Computed values

Task: estimate the r2SCAN+U result for the (001) K2MnNaO4 surface in Fddd (terminated by K over Na).
Answer: specific surface energy 0.5 J/m²

Task: estimate the r2SCAN shifted to the HSE06 gap result for CuO2SeSr2 in P4/mmm.
Answer: computed absorption edge offset above Eg 0.61 eV, photon energy at which the direct absorption coefficient reaches 10 μm⁻¹ 2.59 eV, optical absorption coefficient for vertical transitions at a wavelength of 589 nm 0.11 per μm and ideal solar conversion efficiency of a 0.5 micron thick PV cell without phonon-assisted absorption 11.1 %

Task: estimate the HSE06 result for CaCr2O4 in Pnma.
Answer: largest absolute integrated magnetization in any Cr atomic sphere 2.45 μB
In the lab, it shows an ordered moment of 2.88 μB (for Cr, 1.5 K, neutron powder diffraction).

Task: estimate the Stillinger-Weber (force field) result for CdZn7S7Se in P3m1.
Answer: single-crystal elastic constant C44 24.15 GPa, Poisson's ratio (Voigt–Reuss–Hill average) 0.347, longitudinal acoustic velocity (polycrystalline average) 5.185 km s⁻¹, vt (polycrystal) 2.508 km s⁻¹ and Debye temperature (elastic) 305.6 K

Q: What does r2SCAN+rVV10 give for P6/mmm TiB2(10-11)/Pnma GeS(100)?
A: The shortest film–substrate distance is 1.83 Å and the potential step due to the interface dipole is 0.14 eV.

Task: estimate the r2SCAN result for GaSnO2 in R-3m.
Answer: EFG Vzz (O) -0.30 ×10²¹ V/m², η of the EFG at O 0.00, abs(CQ) for O 0.185 MHz and highest-frequency O NQR line 0.056 MHz

Q: What does r2SCAN+rVV10 give for AmAt3 in R-3?
A: The DOS at EF with SOC is 1.18 per eV per atom.

Task: estimate the r2SCAN+rVV10 result for Cl12Mg5Zn in C2/m.
Answer: EFG Vzz (Zn) 0.58 ×10²¹ V/m², η of the EFG at Zn 0.01, abs(CQ) for Zn 1.71 MHz and highest-frequency Zn NQR line 0.513 MHz

Q: What does r2SCAN give for Al5HfMnNi in I4mm?
A: The m(Hf) is 0.05 μB, the m(Mn) is 3.01 μB and the m(Ni) is 0.19 μB.

Q: What does r2SCAN + SOC give for Pd(NO3)2 in P21/c?
A: The 900 K thermoelectric power (TEP) without doping is 641 μV K⁻¹.

Task: estimate the r2SCAN result for Mg2S3Zn in Cmc2_1.
Answer: ρ_calc 2.69 g/cm3, energy relative to competing phases 24 meV/atom and cohesive energy 3.71 eV per atom

Task: estimate the r2SCAN+rVV10 result for P-4m2 HgCdTe2(100) [zincblende (110)]/P-4m2 Si3Ge(112) [diamond structure (110)].
Answer: interfacial work of separation 1.32 J/m², shortest film–substrate distance 2.42 Å and potential step due to the interface dipole -0.42 eV